Cu2ScO4 (I41/a) | r2SCAN | conduction-band effective mass parallel to the ab plane 1.6 m₀ | electron mass parallel to the c-axis 3.0 m₀
monoclinic FeCoLi4S4 (Pm, No. 6) | r2SCAN | maximum on-site magnetic moment 3.31 μB | saturation magnetization 0.00 T
In(101) on a Mo-terminated CuAl2-structured Mo2B(001) substrate | r2SCAN+rVV10 | work of separation W_sep 2.80 J/m^2 | W_adh (upper limit 2 × metal surface energy) 1.03 J/m^2 | wetting angle 0 degrees | metal–substrate distance 2.38 Å
monoclinic V2CuBaNa2O8 (C2/c, No. 15) | r2SCAN | magnetic moment 0.00 μ_B/atom
orthorhombic RhPt (Pmmn, No. 59) | r2SCAN | V/N 14.6 Å3/atom
monoclinic ZrCuAgTe3 (C2/m, No. 12) | r2SCAN+rVV10 shifted to the HSE06 gap | calculated absorption onset energy minus bandgap 0.13 eV | direct absorption edge (α = 10 μm⁻¹) 1.52 eV | coefficient of direct absorption for 589 nm light 29 per μm | limiting efficiency of a 0.5-micrometre-thick solar cell based on the direct absorption spectrum 20.1 %
rhombohedral Ca4GeSi (R-3m, No. 166) | r2SCAN (remark: without LO-TO splitting) | top zone-centre optical mode 236 1/cm
tetragonal InAu4Ag3 (I4/mmm, No. 139) | r2SCAN | NN Ag–Au separation 2.89 Å | NN Au–In separation 2.94 Å
orthorhombic GaBaF5 (P2_12_12_1, No. 19), Sn_Ga | DD-RSH-CAM | E(+1/-1) - E_VBM 8.68 eV | E_CBM - E(+1/-1) 3.77 eV
orthorhombic HfGeTe3 (Pnma, No. 62), (101) facet | r2SCAN+D4 | surface formation energy 0.16 J/m^2
ScZrZnGa (F-43m) | r2SCAN | electron occupation of the 3d subshell per scandium atom 2.0 | occupied Sc 3d band center relative to the Fermi level -1.69 eV | electron occupation of the 4d subshell per zirconium atom 3.4 | occupied Zr 4d band center relative to the Fermi level -1.95 eV | electron occupation of the 3d subshell per zinc atom 9.9 | occupied Zn 3d band center relative to the Fermi level -7.53 eV
trigonal Zn2CaSrSi2 (P-3m1, No. 164) | r2SCAN | unscreened Drude plasma energy 1.60 eV | lowest principal unscreened plasma frequency 0.93 eV | lowest plasmon energy 12.88 eV | solar absorptance of an opaque sample 53 % | daylight transmittance of a 10 nm film 21 % | hyperbolic spectral bandwidth Δ(ħω) 0.00 eV
tetragonal NiVSb (P4/nmm, No. 129) | r2SCAN | electric field gradient V_zz at V 0.23 ×10²¹ V/m² | quadrupole asymmetry parameter for vanadium 0.00 | absolute value of eQV_zz/h at the vanadium nucleus 0.288 MHz | highest NQR transition frequency for V 0.062 MHz | electric field gradient V_zz at Ni -0.62 ×10²¹ V/m² | quadrupole asymmetry parameter for nickel 0.00
orthorhombic Al4CaSe7 (Pmn2_1, No. 31) | r2SCAN+rVV10 | V/N 26.8 Å3/atom
monoclinic Ag2RbIBr2 (P2_1/m, No. 11) | r2SCAN+rVV10 | formation energy -0.89 eV per atom
CaAgO2 (C2/m) | r2SCAN | electron occupation of the 4d subshell per silver atom 9.5 | occupied Ag 4d band center relative to the Fermi level -4.04 eV | electron occupation of the 2p subshell per oxygen atom 5.2 | occupied O 2p band center relative to the Fermi level -3.19 eV
orthorhombic PbC4N6 (Pnma, No. 62) | r2SCAN | V/N 14.8 Å3/atom [experiment: volume 14.69 Å³/atom (293 K, diffraction)]
hexagonal AlInBa2O5 (P6_3/mmc, No. 194), electrons | HSE06 + spin-orbit coupling | Seebeck coefficient at 900 K and a carrier concentration of 1e+18 cm⁻³ -537 uV/K | Seebeck coefficient at 900 K and a carrier concentration of 1e+19 cm⁻³ -340 uV/K | Seebeck coefficient at 900 K and a carrier concentration of 1e+20 cm⁻³ -156 uV/K
tetragonal Pa2Ag2BaS7 (I4/mmm, No. 139) | r2SCAN+rVV10 | energy above the convex hull 14 meV per atom | cohesion energy 5.15 eV per atom | density ρ 6.01 g cm⁻³ | formation energy per atom including spin-orbit coupling -1.506 eV per atom
monoclinic In2Na2TeS6 (C2/m, No. 12) | r2SCAN | m_e* 0.67 m₀
monoclinic NpMnTlS4 (P2_1/m, No. 11) | r2SCAN | saturation magnetization 0.48 T | degree of spin polarisation at the Fermi energy 100 %
tetragonal Pt3CeB (P4mm, No. 99) | r2SCAN | unscreened Drude plasma energy 3.12 eV | lowest principal unscreened plasma frequency 2.84 eV | lowest plasmon energy 13.85 eV | solar absorptance of an opaque sample 43 % | daylight transmittance of a 10 nm film 18 % | hyperbolic spectral bandwidth Δ(ħω) 0.00 eV
monoclinic Pd4Fe3 (C2/m, No. 12) | r2SCAN | d ln M/d ln V 0.30 | bulk modulus B 174 GPa
tetragonal EuSrCl4 (P4/mmm, No. 123) | r2SCAN+rVV10 | mean Sr Bader volume 18.5 Å³ | mean Eu Bader volume 20.3 Å³ | mean Cl Bader volume 31.0 Å³